Q: What does r2SCAN+rVV10 give for Sb (0001)/monolayer α-In$_{2}$Se$_{3}$ (octahedral In down)?
A: The rigid work of separation is 0.306 J m⁻², the out-of-plane spacing between the 2D layer and the electrode is 3.32 Å, the contact work function is 4.08 eV and the sheet-induced vacuum level shift is -0.297 eV.

Task: estimate the GGA-PBEsol result for AlS$_{2}$Tl [I-4m2, No. 119].
Answer: mean atomic volume 22 Å3/atom

Task: estimate the r2SCAN with HSE06 band edges result for Ge-site Ga (Ga$_\text{Ge}$) in KTP-type potassium germanyl phosphate (Wyckoff position 4a at (0.13, 0.5, 0.56), chemical potentials most favourable to the defect).
Answer: formation energy (E$_{F}$ = E$_{g}$/2) 0.29 eV

Q: What does r2SCAN+rVV10 give for AgBaFPo [P4/nmm, No. 129]?
A: The CBM effective mass is 0.23 m₀.

Task: estimate the r2SCAN+rVV10 with HSE06 band edges result for a vertical PtTeS/MoS$_{2}$ heterostructure of monolayers (remark: this method failed a lab check: barrier for holes).
Answer: valence band discontinuity ΔE$_{v}$ (positive if higher in the bottom layer) 0.224 eV

Q: What does r²SCAN give for Ru-site Ta (Ta$_\text{Ru}$) in B$_{3}$Ru$_{2}$ [P6$_{3}$/mmc, No. 194] (1-in-16 replacement)?
A: The energy of substitution is 0.4 eV.

Task: estimate the r²SCAN result for AgO$_{3}$Te [P2$_{1}$/c, No. 14].
Answer: K/μ 3.51, longitudinal speed of sound 3.77 km s⁻¹, sound velocity v$_{T}$ (shear mode) 1.71 km s⁻¹, Debye velocity 1.93 km s⁻¹, θ$_{D}$ 240 K and glass limit of κ$_{lat}$ 0.70 W m⁻¹ K⁻¹

Q: What does r2SCAN+rVV10 with HSE06 band edges give for In on Cd's site in Ag2CdGeTe3Se [Cm] (in the growth that favours it most)?
A: The formation energy (charge +1, Fermi level at VBM) is 0.09 eV, the formation energy (charge 0, Fermi level at VBM) is 0.72 eV and the formation energy (charge -1, Fermi level at VBM) is 1.93 eV.

Task: estimate the r2SCAN+rVV10 result for Cl$_{6}$InNa$_{3}$ [P-31c, No. 163].
Answer: hydrostatic pressure coefficient of the energy gap 73.6 meV/GPa, theoretical volumetric deformation potential of the energy gap -1.69 eV, theoretical hydrostatic deformation potential of the lowest direct gap (dE/d ln V) -1.30 eV and bulk modulus of elasticity 23.0 GPa

Q: What does PET-MAD-S 1.6 (machine-learned potential) give for Al$_{3}$As$_{5}$In$_{2}$ [Imm2, No. 44]?
A: The formation energy from the elements is -0.5 eV/atom.

Task: estimate the HSE06 with spin–orbit coupling result for holes in C14H18CdO12S2 [P-1] (remark: The holes are so heavy that they may hop rather than move in bands, which the calculation assumes).
Answer: peak thermoelectric power factor per relaxation time at 600 K 6.1 ×10¹⁰ W/(m K² s) and peak thermoelectric power factor per relaxation time at 900 K 5.2 ×10¹⁰ W/(m K² s)

Q: What does r2SCAN+rVV10 give for a film of cubic NiMnSb (100) on tetragonal NbP (001)?
A: The smallest cross-interface atomic separation is 2.25 Å.

Task: estimate the r2SCAN+rVV10 result for Fm-3m BaO(100) on F-43m ZnSe(100), fit 2.
Answer: work of separation (WoS) 1.12 J m⁻², smallest cross-interface atomic separation 1.93 Å and interface dipole barrier -2.48 eV

Task: estimate the r2SCAN+rVV10 result for In5As3S3 [Pmm2] (at 300 K).
Answer: median group velocity of heat-carrying phonons along the direction of lowest thermal conductivity 1.4 km s⁻¹ and median lifetime of the phonons responsible for heat conduction along the hardest heat-flow direction 46 ps

Experiment gives Cd (P63/mmc) a resistivity of 6.83 μΩ cm (273 K).
Task: estimate the r²SCAN result for hcp cadmium metal.
Answer: ρ(300 K) 11 micro-ohm cm

When Co2FeSi (Fm-3m) is measured, the ordered moment is 2.6 μB (L2_1 full Heusler, for Fe, 300 K, XMCD at L2).
Task: estimate the SCAN result for Co2FeSi [Fm-3m].
Answer: DOS within ~0.2 eV of E$_{F}$ 0.204 states/eV per atom, average band velocity magnitude at E$_{F}$ 7.949 10⁵ m/s, spin polarisation in the vicinity of the Fermi level 39.66 % and maximum atom-resolved spin moment 3.083 Bohr magnetons

Task: estimate the r²SCAN result for In$_{8}$Li$_{4}$Sr [I4/mmm, No. 139].
Answer: position of the reflectivity dip 510 nm and reflectivity at the dip 69 %

Task: estimate the revTPSS result for BiCo$_{4}$In$_{4}$Sb$_{3}$ [P-43m, No. 215].
Answer: DOS within ~0.4 eV of E$_{F}$ 0.761 states/eV per atom

Q: What does r²SCAN give for crystalline Mo$_{3}$NbC$_{4}$ in contact with a-ZrO$_{2}$ (remark: a learned potential made the glass; this method failed its lab check)?
A: The effective workfunction Φ$_{eff}$ is 4.129 eV.

Q: What does r2SCAN+rVV10 give for La$_{4}$SeSnTe$_{2}$ [P2/m, No. 10]?
A: The Fermi-level density of states is 0.45 per eV per atom.

Q: What does r²SCAN give for the (100) face of NdO$_{3}$V [Pnma, No. 62]?
A: The E$_{surf}$ is 1.5 J m⁻².

Task: estimate the r²SCAN result for the (10-10) face of As$_{2}$CuZr$_{6}$ [P-62m, No. 189] (12.8 Å thick film).
Answer: theoretical electronic band gap 0.0 eV

Q: What does r2SCAN+rVV10 give for a film of tetragonal Sn (110) on cubic HoTl (110), coincidence cell 2?
A: The work of separation (WoS) is 1.72 J m⁻², the smallest cross-interface atomic separation is 3.07 Å and the contact potential is 0.692 eV.

Q: What does HSE give for Ho-site Zr (Zr$_\text{Ho}$) in CdCsHoTe$_{3}$ [Cmcm, No. 63] (remark: 4f levels left out)?
A: The (0/+) defect level above the top of the valence band is 1.14 eV, the donor ionization energy (0/+) is 1.06 eV, the acceptor ionization energy (-/0) is 2.01 eV and the (-/0) defect level below the bottom of the conduction band is 0.19 eV.